| formula | space group | case | expt. | method | remark | result |
|---|---|---|---|---|---|---|
| yuanjiangite (AuSn) | - | -0.8% biaxial strain in the (11-20) plane | - | PW91 | - | density of electronic states g(E) within roughly 0.2 eV on either side of the Fermi level 0.341 states/eV per atom; average v$_{F}$ 11.31 10⁵ m/s; strain-induced change in total energy 0.816 meV atom⁻¹; ⟨σ$_{∥}$⟩ (tension positive) -0.761 GPa |
| high quartz (O$_{2}$Si) | - | -1.2% biaxial strain in the (0001) plane | - | DFT-LDA | doubtful | hole effective mass (harmonic mean over directions) 2.140 mₑ |
| I$_{6}$MnTl$_{2}$V | #225 | - | - | r²SCAN+rVV10, averaged at 300 K | - | average hole effective mass 3.29 mₑ |
| NaO$_{4}$V$_{2}$ | #13 | - | - | r²SCAN+rVV10 | - | incompressibility 85 GPa |
| CsLuTe$_{5}$Zn$_{3}$ | #160 | - | - | PBEsol, at 300 K with vibrations | - | vibrationally corrected PBEsol equilibrium volume at 300 K 31.64 Å³ per atom |
| A15 Cr$_{3}$Pt | #223 | no spin | - | r²SCAN | - | theoretical density 11.70 g/cc; cohesion energy 3.83 eV atom⁻¹; DOS at E$_{F}$ 1.502 per eV per atom |
| half-Heusler LiCdAs | F-43m | - | - | HSE | - | calculated band gap 0.74 eV |
| Ga | Cmce | at 5 GPa | Ga (Cmce) at ambient pressure: highest zone-centre phonon = 246 cm⁻¹ (Raman scattering) | MACE-MPA-0 (machine-learned potential) | without LO-TO splitting | highest Γ-point phonon frequency 244 cm-1 |
| DyLiS$_{2}$ | #186 | - | - | r²SCAN+rVV10 | 4f moments left out | magnetization M 0.00 Bohr magnetons per atom |
| C | - | nanosheet, two layers, parallel, C over a hollow | - | DFT-LDA | - | bilayer E$_{bind}$ per unit area 0.194 J/m^2 |
| IrCu | P-6m2 | - | - | BLYP | - | (ρλ)_ab 5.642 10⁻¹⁶ Ω m²; ρλ along the c-axis 8.813 10⁻¹⁶ Ω m² |
| Cs2CdTiSe4 | C2/c | - | - | r²SCAN with independent particles and HSE06's gap, at long wavelengths | - | IPA birefringence Δn(0) in the static limit 0.063; independent-particle refractive index in the long-wavelength limit 2.21 |